Computed values

At the r²SCAN + spin-orbit coupling level, vacancy-ordered double perovskite cesium hexabromoplatinate(IV) (Fm3̄m) (remark: The undoped crystal's own electrons and holes change the coefficient by 10 μV/K or more up to 10¹⁸ per cm³ at 900 K, and the second set's often at heavier doping and lower temperature too. Those values hang on the gap, and on giving electrons and holes the same relaxation time. r2SCAN usually makes a gap too narrow. HSE06 gives these bands a gap of 2.20 eV) shows an undoped conductivity σ divided by scattering time τ at 900 K of 0.0028 ×10¹⁸ per Ω m s.

According to r²SCAN with HSE06 band edges, Al_{Ti} in brookite (titania) has an unpaired-electron count n_unp at a net charge of +2 of 1, an unpaired-electron count n_unp at a net charge of +1 of 0.00 and an unpaired-electron count n_unp at a net charge of -1 of 0.00.

At the a learned potential level, Si₀.₅₉Al₀.₄₁O₁.₃₇₃N₀.₂₈₁ glass shows a mass density ρ_m of 2.620 g/cm3, a number density n of 78.225 atoms/nm³ and a mean cationic coordination number of 4.091.

At the r2SCAN meta-GGA level, ZnGaAlS4 (I-4) shows a linear pressure coefficient of E_g of 75.6 meV/GPa, a computed volume deformation potential of the band gap a_V of -3.87 eV, a computed direct band gap deformation potential ∂E_g,dir/∂ln V of -3.87 eV and a bulk modulus B of 51.3 GPa.

According to r2SCAN meta-GGA, HfAlB₄ (Immm) has a volume-normalized absorption cross section of a small nanosphere in water (400–700 nm) of 14 μm²/μm³ and a volume-normalized absorption cross section of a small nanosphere in water (700–1350 nm) of 7.0 μm²/μm³.

At the r2SCAN meta-GGA level, BaZr2O5 (C2/m) shows an E_f of -3.56 eV atom⁻¹.

At the r2SCAN meta-GGA level, CaMgPtSn (Amm2) shows a V_zz(Mg) of 1.66 ×10²¹ V/m², an electric field gradient asymmetry η at the magnesium nucleus of 0.82, a magnitude of C_Q(Mg) of 8.00 MHz, a maximum magnesium nuclear quadrupole resonance (NQR) frequency of 2.18 MHz, a V_zz(Sn) of -7.73 ×10²¹ V/m² and an electric field gradient asymmetry η at the tin nucleus of 0.17.

At the r²SCAN+rVV10 and r²SCAN level, dipotassium diselenide (K₂Se₂) (P6̄2m) shows a Froehlich coupling parameter of the electron polaron of 2.35, an electron polaron binding energy of 49 meV, an effective mass of the electron polaron of 0.80 mₑ, a Fröhlich electron-phonon coupling parameter for holes of 3.80, a hole polaron stabilization energy of 79 meV and a polaron effective mass m_p* (holes) of 4.0 mₑ.

According to r²SCAN+rVV10 with HSE06 band edges, Nd_{Cd} in AgCuCdGeSe₄ (I4̄) (remark: 4f levels left out) has a (+1/0) CTL above the VBM of 0.81 eV and a (+1/0) CTL below the CBM of 0.01 eV.

According to DFT (PBEsol), tantalum monoboride (TaB) (Cmcm) (+1.6% biaxial strain in the (001) plane) has an atomic volume of 11.4 Å^3/atom. In the lab, unstrained TaB (Cmcm) shows a volume of 11.21 Å³/atom (diffraction).

According to r²SCAN+rVV10, a (110)-oriented cubic cadmium(II) selenide surface (F4̄3m) has a surface energy γ of 0.48 J m⁻².

According to r²SCAN shifted to the HSE06 gap, sillenite bismuth silicon oxide has an E_onset (direct absorption, α = 10/μm) of 4.29 eV, a direct-transition absorption coefficient α(589 nm) of 0.00 per μm and an ideal PCE at 0.5 μm absorber thickness (direct transitions only) of 0.0 %.

At the BEEF-vdW level, BaLa₂Ru (R3m) shows an E_f of -0.15 eV atom⁻¹.

According to r²SCAN+rVV10 shifted to the HSE06 gap, CdIn₂SiAs₄ (I4̄2m) has a refractive index for 589 nm light polarised normal to the c axis of 3.96 and a refractive index n_c at 589 nm of 4.05.

At the r2SCAN meta-GGA level, BaAuO₂ (C2/m) (at 300 K) shows a median mean free path of heat carriers of 13 nm, a median v_g of heat-carrying phonons of 1.7 km s⁻¹ and a median relaxation time of heat-carrying phonons of 8.5 ps.

At the r2SCAN meta-GGA level, Na₆AgCl₈ (Fm3̄m) shows a R(450 nm) of 6 %, a R(550 nm) of 6 %, a R(633 nm) of 9 % and a R(650 nm) of 9 %.

According to r2SCAN meta-GGA, a (111)-oriented SrLaPd₄ surface (F4̄3m) (terminated by Sr over 3 Pd and, on the other side, terminated by Pd over La) has an average surface energy of 1.11 J m⁻² and an average isotropic surface stress (positive = tensile) of 2.8 N/m.

At the r²SCAN with HSE06 band edges level, Cᵢ in T2-MgAl₂C₂ (in the growth that favours it most) shows an E_form at the VBM (q = +2) of 2.11 eV, an E_form at the VBM (q = +1) of 2.82 eV, an E_form at the VBM (q = 0) of 3.87 eV, an E_form at the VBM (q = -1) of 5.45 eV and an E_form at the VBM (q = -2) of 7.36 eV.

According to r²SCAN + spin-orbit coupling, holes in Cu₂InBS₄ (I4̄) has a peak relaxation-time-normalized power factor at 300 K of 39 ×10¹⁰ W/(m K² s), a peak relaxation-time-normalized power factor at 600 K of 58 ×10¹⁰ W/(m K² s) and a peak relaxation-time-normalized power factor at 900 K of 62 ×10¹⁰ W/(m K² s).

At the r²SCAN+rVV10 level, Bi₄Te₃ (R3̄m) shows a Re(ε) at 633 nm of 15 and an ε_2 at 633 nm of 50.

At the r2SCAN meta-GGA level, TbRhGe (Pnma) shows a n(Tb 5d) per atom summed over filled states of 2.1, an occupied Tb 5d band centre relative to E_F of -2.55 eV, a n(Rh 4d) per atom summed over filled states of 8.3, an occupied Rh 4d band centre relative to E_F of -2.70 eV, a n(Ge 4s) per atom summed over filled states of 1.3 and an occupied Ge 4s band centre relative to E_F of -9.18 eV.

According to r²SCAN+rVV10, a neutral O vacancy in β-TeO2 (Pbca) (site 8c at 0.14 0.17 0.97, O-rich) has an energy of formation with atoms fixed at their unrelaxed positions of 3.23 eV and a change in total magnetization of 0.0 μ_B.

According to r2SCAN meta-GGA, Mg₅TiIn₂ (Amm2) has a shear modulus of elasticity of 28.8 GPa, a Young's modulus E of 73.1 GPa, a Poisson's ratio ν of 0.27, a D_calc of 3.91 g/cm3, a bulk modulus B of 52.4 GPa and an elastic anisotropy index Aᵁ of 0.15.

According to DFT (PBEsol), MgRh5 (R32) (at 6 GPa) has a lowest q = 0 optical phonon frequency ν_opt (minus sign if imaginary) of 125.5 cm-1.

According to r²SCAN+rVV10 shifted to the HSE06 gap, C₂H₁₂FFeN₆O₈S₂ (C2/c) has a RI at 589 nm (22° from the c axis) of 1.58, a n (E ∥ b, λ = 589 nm) of 1.69 and a RI at 589 nm (vibration direction 30° from a) of 1.72.

At the r²SCAN+rVV10 with HSE06 band edges level, Te on Cd's site in MgCd4Te5 (I-4m2) (site 4e at 0 0 0.4, in the growth that favours it most) (remark: further charges may be stable) shows a formation energy for E_F in the middle of the band gap of 1.62 eV.

According to r²SCAN+rVV10, trigonal La₂O₂Se(011̄1)/ilmenite-type CaSnO₃(011̄2) has a work of interfacial separation of 1.13 J m⁻², a shortest interatomic distance across the interface of 2.09 Å and a dipole potential step across the interface of -0.0680 eV.

At the r²SCAN+rVV10 level, RbK3Na2As2 (P3m1) shows a C11 of 37.3 GPa, a C12 of 11.4 GPa, a C13 of 8.9 GPa, a C33 of 29.8 GPa, a C44 of 9.6 GPa and a C14 of 0.2 GPa.

At the DFT (PBEsol) level, Zr₄Co₄Ge₇ (I4/mmm) shows an E_f of -0.72 eV atom⁻¹.

At the DFT (PBEsol) level, W₂GeC (P6₃/mmc) shows an atomic volume of 13.1 Å^3/atom.

According to PBEsol+DMFT, Ru₂BC₃ (Fmm2) has a largest screened d-shell local moment in the paramagnetic phase of 0.210 μ_B, a largest instantaneous d-shell magnetic moment of 1.569 μ_B and a quasi-particle mass in units of the bare band mass of 1.264.

According to r²SCAN+rVV10 shifted to the HSE06 gap, RbAg₂Br₂Cl (P2₁/m) has an E_onset (direct absorption, α = 1/μm) of 3.12 eV, a computed onset–gap separation (E_onset − E_gap) of 0.16 eV, an E_onset (direct absorption, α = 10/μm) of 4.09 eV, a direct-transition absorption coefficient α(589 nm) of 0.00 per μm and an ideal PCE at 0.5 μm absorber thickness (direct transitions only) of 3.3 %.